* monoclinic BaNiRu2O8 in #12: r2SCAN antiferromagnetic ordering temperature 172 K, mean-field transition temperature T$_{MF}$ 329 K, paramagnetic Curie–Weiss temperature -315 K, spin-wave bandwidth 154 meV, speed of the fastest magnons 11 km/s, lowest spin-wave speed c$_{min}$ 4.3 km/s
* CaCoN in P4/mmm, no. 123: r2SCAN antiferromagnetic ordering temperature 596 K, mean-field transition temperature T$_{MF}$ 1350 K, paramagnetic Curie–Weiss temperature -701 K, spin-wave bandwidth 580 meV, speed of the fastest magnons 290 km/s, lowest spin-wave speed c$_{min}$ 55 km/s
* F$_5$IrRb in C2/c, no. 15: r2SCAN antiferromagnetic ordering temperature 3.2 K, mean-field transition temperature T$_{MF}$ 4.7 K, paramagnetic Curie–Weiss temperature -5.1 K, spin-wave bandwidth 2.5 meV, speed of the fastest magnons 1.1 km/s, lowest spin-wave speed c$_{min}$ 0.85 km/s
* AuO$_6$RhSr$_2$ in C2/m, no. 12: r2SCAN antiferromagnetic ordering temperature 11 K, mean-field transition temperature T$_{MF}$ 13 K, paramagnetic Curie–Weiss temperature 7.0 K, spin-wave bandwidth 5.2 meV, speed of the fastest magnons 1.1 km/s, lowest spin-wave speed c$_{min}$ 0.58 km/s
* BaF$_{12}$Ir$_2$ in P$\bar{1}$, no. 2: r²SCAN+rVV10 antiferromagnetic ordering temperature 7.3 K, mean-field transition temperature T$_{MF}$ 11 K, paramagnetic Curie–Weiss temperature 4.3 K, spin-wave bandwidth 4.7 meV, speed of the fastest magnons 0.84 km/s, lowest spin-wave speed c$_{min}$ 0.20 km/s
* FeLi$_2$O$_8$S$_2$ in P2$_1$/c, no. 14: r²SCAN+U antiferromagnetic ordering temperature 8.1 K, mean-field transition temperature T$_{MF}$ 10 K, paramagnetic Curie–Weiss temperature -10 K, spin-wave bandwidth 1.4 meV, speed of the fastest magnons 0.83 km/s, lowest spin-wave speed c$_{min}$ 0.51 km/s
* zircon GdO$_4$V: r2SCAN antiferromagnetic ordering temperature 3.4 K, mean-field transition temperature T$_{MF}$ 5.0 K, paramagnetic Curie–Weiss temperature -4.7 K, spin-wave bandwidth 0.40 meV, speed of the fastest magnons 0.14 km/s, lowest spin-wave speed c$_{min}$ 0.11 km/s [experiment: Néel temperature 2.427 K (from critical power-law fit, magnetoelectric susceptibility)]
* Cl$_8$H$_2$IrNa in C2/m, no. 12: r²SCAN+rVV10 antiferromagnetic ordering temperature 58 K, mean-field transition temperature T$_{MF}$ 140 K, paramagnetic Curie–Weiss temperature -150 K, spin-wave bandwidth 37 meV, speed of the fastest magnons 27 km/s
* CoO$_8$Pt$_3$ in R$\bar{3}$m, no. 166: r²SCAN+rVV10 antiferromagnetic ordering temperature 16 K, mean-field transition temperature T$_{MF}$ 22 K, paramagnetic Curie–Weiss temperature 15 K, spin-wave bandwidth 16 meV, speed of the fastest magnons 2.9 km/s, lowest spin-wave speed c$_{min}$ 1.2 km/s
* CoInRuSc in F$\bar{4}$3m, no. 216: r2SCAN antiferromagnetic ordering temperature 319 K, mean-field transition temperature T$_{MF}$ 430 K, paramagnetic Curie–Weiss temperature -332 K, spin-wave bandwidth 301 meV, speed of the fastest magnons 150 km/s
* WMnP in Pnma: r2SCAN antiferromagnetic ordering temperature 609 K, mean-field transition temperature T$_{MF}$ 789 K, spin-wave bandwidth 338 meV, speed of the fastest magnons 56 km/s
* CuO$_4$S in Pban, no. 50: r²SCAN+U+rVV10 antiferromagnetic ordering temperature 21 K, mean-field transition temperature T$_{MF}$ 39 K, paramagnetic Curie–Weiss temperature -41 K, spin-wave bandwidth 21 meV, speed of the fastest magnons 13 km/s, lowest spin-wave speed c$_{min}$ 1.4 km/s [experiment: CuO4S (Pnma): Néel temperature 34.5 K, Curie-Weiss temperature -77.5 K]
* Cr$_2$MnV in Immm, no. 71: r2SCAN (remark: The state that began with all its spins parallel has lost its moments, and lies 205 meV per spin above this order in r2SCAN, which is far less than parallel spins do in the model. So its spins don't follow the model, and none of these values can be relied on; may be wrong, to judge by measurements) antiferromagnetic ordering temperature 3090 K, mean-field transition temperature T$_{MF}$ 4170 K, paramagnetic Curie–Weiss temperature -6810 K, spin-wave bandwidth 925 meV, speed of the fastest magnons 220 km/s
* Co$_2$La$_3$Zn$_4$ in C2/m, no. 12: r2SCAN antiferromagnetic ordering temperature 291 K, mean-field transition temperature T$_{MF}$ 366 K
* BFe$_2$SiY in I4mm, no. 107: r2SCAN antiferromagnetic ordering temperature 329 K, mean-field transition temperature T$_{MF}$ 403 K, spin-wave bandwidth 244 meV